Compound  Space group  System  Theory  Volume per atom [Å³/atom]  lab value
Ir5NiNb2  P4/mmm  -  r²SCAN  14.4  -
T2-MgAl2C2  P-3m1  -1% uniaxial strain along [11-20]  GGA-PBEsol  11.3  unstrained MgAl2C2 (P-3m1): volume = 11.49 Å³/atom (298 K, diffraction)